Computed values

Formula; Space group; System; Theory; Remark; Result; measured
Sr2Pd10H; Cmm2, No. 35; -; r2SCAN meta-GGA; -; "elastic shear modulus 45 GPa; elastic modulus 119 GPa"; -
Sr2CeMnO6; P21/c; -; r2SCAN+U shifted to the HSE06 gap; -; "E_onset (direct absorption, α = 1/μm) 3.78 eV; calculated excess of the optical onset over the energy gap 0.01 eV; E_onset (direct absorption, α = 10/μm) 3.86 eV; linear absorption coefficient (direct transitions, 589 nm) 0.00 per μm; theoretical maximum power conversion efficiency of a 0.5 μm thick solar cell from direct absorption 0.3 %"; -
chalcopyrite zinc germanium arsenide; -; free holes; HSE06+SOC; -; "S (600 K, doping 1e+18 cm⁻³) 530 μV K⁻¹; S (600 K, doping 1e+19 cm⁻³) 337 μV K⁻¹; S (600 K, doping 1e+20 cm⁻³) 171 μV K⁻¹; S (600 K, doping 1e+21 cm⁻³) 70 μV K⁻¹"; -
Bi2O2(TeO3); P1, No. 1; -; r2SCAN+rVV10; without LO-TO splitting; ω_max(Γ) 769 cm^-1; Bi2O2(TeO3) (Aem2): highest zone-centre phonon = 762 cm⁻¹ (nanostructure, 20 nm, Raman)
zinc orthotitanate; P4_322, No. 95; (100) surface plane, terminated by half a layer of Zn, with 2 O beneath, from the bulk band edges; HSE06 hybrid DFT; -; E_vac − E_VBM 6.47 eV; -
La3Ga; Pm-3m; (110) surface, ending in half a plane of La over LaGa; r2SCAN meta-GGA; -; specific surface energy 0.78 J m⁻²; -
Y5Au2; C2/c; -; r2SCAN meta-GGA; -; "Drude plasma frequency 1.46 eV; root mean square (RMS) electron velocity on the Fermi surface 1.74 ×10⁵ m/s; resistivity–mean free path product (ρλ) 44.2 ×10⁻¹⁶ Ω m²; lowest plasma frequency ωp 1.08 eV; maximum plasma energy ħω_p 1.83 eV; best-axis ρλ 29.8 ×10⁻¹⁶ Ω m²"; -
Gd3Si2O8Br; Ima2, No. 46; -; r2SCAN meta-GGA; -; spacing between the uppermost valence band and the next one of like spin 0.13 eV; -
TaRhAuZn; I-4m2, No. 119; -; r2SCAN meta-GGA; -; average volume per atom 15.4 Å³ per atom; -
Cs12Cd13Te22; P2, No. 3; -; HSE06 hybrid DFT; -; calculated band gap Eg 0.00 eV; -
TiC; Fm-3m; O migration by the interstitial mechanism, rock-salt; r2SCAN meta-GGA; -; barrier to long-range migration in three dimensions 4.33 eV; -
Ba2Pt6ZnGe; C2/m; -; r2SCAN meta-GGA; -; "barium 5d density of states at the Fermi energy per eV per barium atom 0.10; platinum 5d density of states at the Fermi energy per eV per platinum atom 0.19; zinc 3d density of states at the Fermi energy per eV per zinc atom 0.010; germanium 4s density of states at the Fermi energy per eV per germanium atom 0.010; germanium 4p density of states at the Fermi energy per eV per germanium atom 0.20"; -
AgCuCdSiTe4; I-4, No. 82; nitrogen at the tellurium position (N_Te); r2SCAN+rVV10 with HSE06 band edges; -; "(0/1−) level relative to the valence band maximum 0.04 eV; (0/1−) level's depth below the conduction band minimum 1.13 eV"; -
C20H23N3O6S2; P1, No. 1; -; r2SCAN+rVV10; -; valence-band separation Ev1 − Ev2 1.61 eV; -
Zr9Nb4O3; P6_3/mmc, No. 194; -; r2SCAN meta-GGA; -; formation energy -1.14 eV atom⁻¹; -
ZnInGaO4; R3m; Ce on Zn's site; HSE06 hybrid DFT; further charges may be stable; "ZPL position for hole capture by a center of charge +1 2.12 eV; Franck–Condon relaxation energy on hole trapping by the +1 charge state 1.10 eV; average phonon energy for hole capture in charge state +1 69 meV; lower-bound estimate of the Huang–Rhys parameter S for hole trapping in charge state +1 15.9; crossing-point barrier for nonradiative multiphonon hole capture by the center in charge state +1 0.24 eV; emission peak energy for radiative hole capture in charge state +1 1.03 eV"; -
Rb3Sc2PuS6; C2/m, No. 12; -; r2SCAN+rVV10; -; average volume per atom 25.4 Å³ per atom; -
Y2MoSiO8; I-4, No. 82; -; r2SCAN meta-GGA; signs depend on the cell's orientation; "linear EO (Pockels) coefficient r41 -2.84 pm/V; linear EO (Pockels) coefficient r63 -2.17 pm/V; linear EO (Pockels) coefficient r51 1.58 pm/V; linear EO (Pockels) coefficient r13 1.23 pm/V"; -
Y2Cu4GeSi3; P-4m2, No. 115; -; r2SCAN meta-GGA; -; "yttrium electric field gradient (Vzz) 3.43 ×10²¹ V/m²; asymmetry parameter of the electric field gradient at Y 0.13; germanium electric field gradient (Vzz) -11.4 ×10²¹ V/m²; asymmetry parameter of the electric field gradient at Ge 0.00; Ge NQCC (absolute value) 54.2 MHz; position of the highest-frequency peak in the germanium NQR spectrum 9.03 MHz"; -
HfTiVTe6; P3m1, No. 156; (0001) biaxial strain, ε = +1.6%; DFT-LDA; -; "mean density of states in a window of roughly ±0.2 eV centred on EF 0.610 states/eV per atom; spin polarization near the Fermi level 40.81 %; largest local magnetic moment (spin contribution) 1.317 Bohr magnetons"; -
Cmce P(010) on R-3m Bi2Se3(0001); -; -; r2SCAN+rVV10; -; "work of separation per unit area 0.29 J m⁻²; minimum interfacial distance 3.37 Å; interfacial dipole -0.12 eV"; -
CsAmCl3; P4/mbm; -; r2SCAN+rVV10 shifted to the HSE06 gap; -; "calculated excess of the optical onset over the energy gap 0.13 eV; E_onset (direct absorption, α = 10/μm) 2.94 eV; linear absorption coefficient (direct transitions, 589 nm) 0.00 per μm; theoretical maximum power conversion efficiency of a 0.5 μm thick solar cell from direct absorption 16.2 %"; -
AgIn2PSe2; I-4m2; at 300 K; r2SCAN+rVV10; -; "κph 1.3 W/(m·K); isotopically pure κph 1.3 W/(m·K); lattice contribution to the thermal conductivity with 100 nm grains 1.1 W/(m·K); lattice heat diffusivity 0.88 mm²/s; isochoric heat capacity Cv 1.45 MJ/(m³ K); heat-capacity-weighted phonon–phonon linewidth in per cent of frequency 4.9"; -
Ta6Mo; I4/mmm, No. 139; (001) surface plane, slab thickness = 11.5 Å; DFT (PBEsol); -; work function 3.97 eV; -